{"compound": "GdNi2Hg", "space_group": "Pmma", "method": "DFT (r2SCAN)", "energy above hull [meV/atom]": 0.0, "cohesive energy [eV/atom]": 3.82, "states at Fermi level [per eV per atom]": 0.66, "unenhanced Sommerfeld coefficient [mJ/(mol K²)]": 6.24, "density [g/cm³]": 11.3, "formation energy with spin-orbit coupling [eV/atom]": -0.409}
{"compound": "A15 Ta3Sb", "system": "spin-orbit: if heavy", "method": "Eliashberg theory (on r2SCAN's linear response, with PBEsol's spin-orbit correction)", "superconducting temperature by isotropic Eliashberg theory in r2SCAN, with any correction for spin-orbit coupling [K]": 0.0, "superconducting temperature by anisotropic Eliashberg theory in r2SCAN, with any correction for spin-orbit coupling [K]": 0.0, "electron-phonon coupling λ in r2SCAN, with any correction for spin-orbit coupling": 0.33, "logarithmic mean energy of the phonons that couple in r2SCAN, with any correction for spin-orbit coupling [meV]": 14.5, "Sommerfeld coefficient γ in r2SCAN, with any correction for spin-orbit coupling [mJ/(mol K²)]": 3.13, "product of λ and the phonons' mean square energy [meV²]": 87, "observed": "Sommerfeld coefficient = 4.28 mJ/(mol K²) (in a somewhat non-stoichiometric sample, from the heat capacity, on a sintered polycrystal)"}
{"compound": "MnRuZn2", "space_group": "I4/mmm", "method": "DFT (r2SCAN)", "energy above hull [meV/atom]": 0.0, "cohesive energy [eV/atom]": 3.30, "states at Fermi level [per eV per atom]": 0.33, "unenhanced Sommerfeld coefficient [mJ/(mol K²)]": 3.16, "density [g/cm³]": 8.71}
{"compound": "Au2InAl3", "space_group": "P-4m2", "method": "DFT (r2SCAN)", "energy above hull [meV/atom]": 49, "cohesive energy [eV/atom]": 3.73, "states at Fermi level [per eV per atom]": 0.28, "unenhanced Sommerfeld coefficient [mJ/(mol K²)]": 3.90, "density [g/cm³]": 8.41, "formation energy with spin-orbit coupling [eV/atom]": -0.431}
{"compound": "Sr2Rh4PdSn3", "space_group": "P-4m2", "method": "DFT (r2SCAN)", "energy above hull [meV/atom]": 45, "cohesive energy [eV/atom]": 4.51, "states at Fermi level [per eV per atom]": 0.40, "unenhanced Sommerfeld coefficient [mJ/(mol K²)]": 9.3, "density [g/cm³]": 8.14, "formation energy with spin-orbit coupling [eV/atom]": -0.582}
{"compound": "BiAlS3", "space_group": "P2_1/m", "method": "DFT (PBEsol)", "lowest optical phonon at the zone centre (negative if imaginary) [cm⁻¹]": 43.14, "mean electronic relative permittivity": 9.107, "mean linear thermal expansion coefficient at 300 K [10⁻⁶/K]": 9.237, "mean Grüneisen parameter at 300 K": 0.696, "heat capacity at constant pressure at 300 K [J/(mol K)]": 113.75, "entropy at 298.15 K [J/(mol K)]": 154.85}
{"compound": "Ca2GeB2O7", "space_group": "P-42_1m", "method": "DFT (r2SCAN)", "isochoric heat capacity (50 K) [J/(mol K)]": 16, "isochoric heat capacity (100 K) [J/(mol K)]": 65, "isochoric heat capacity (200 K) [J/(mol K)]": 143, "isochoric heat capacity (298 K) [J/(mol K)]": 193, "isochoric heat capacity (600 K) [J/(mol K)]": 259, "isochoric heat capacity (1000 K) [J/(mol K)]": 283}
{"compound": "SrRh6Ge3Si", "space_group": "P-6m2", "method": "DFT (r2SCAN)", "energy above hull [meV/atom]": 0.0, "cohesive energy [eV/atom]": 5.38, "states at Fermi level [per eV per atom]": 0.39, "unenhanced Sommerfeld coefficient [mJ/(mol K²)]": 10.2, "density [g/cm³]": 9.30}